formula  symmetry  system  observed  method  remark  V/N [Å³ per atom]
monoclinic tin sulfide Sn5S6  C2/m, #12  -  -  r²SCAN+D3(BJ)  -  25.9
tetragonal ordered Ca7Hg0.5Cd0.5O8  P4/mmm, #123  -  -  DFT-HSE06  -  13.8
orthorhombic cesium lanthanum silver sulfide CsLa2AgS4  Cmcm, #63  -  -  r²SCAN+rVV10  -  28.1
tetragonal yttrium scandium indium nitride YScIn2N4  P4/mmm, #123  biaxially strained by +2.4% in the (001) plane  -  DFT-r2SCAN  -  13.3
hexagonal strontium niobium nitride Sr3NbN3  P63/m, #176  -  -  DFT-r2SCAN  -  21.2
orthorhombic AlB4N3P2  Fmm2, #42  -  -  r²SCAN+rVV10  -  13.2
orthorhombic NaEuGeO4  Pnma, #62  -  -  DFT-r2SCAN  -  14.3
monoclinic C2H2F3KO4S  P21/c, #14  -  volume 13.96 Å³/atom (130 K, diffraction)  r²SCAN+rVV10  -  13.2
monoclinic Sn4Ge2Se3Te3  P2/m, #10  under 2 GPa pressure  -  PET-OMat-S (machine-learned potential)  -  27.2
MgHf2In5  Pbam  -  -  DFT-r2SCAN  -  21.6
Fr2MoOI5  I4mm  -  -  HISS  not the ground state  44.2
TlBiS2  R-3m  -  volume 26.59 Å³/atom (295 K, diffraction)  PBE+D3  -  26.7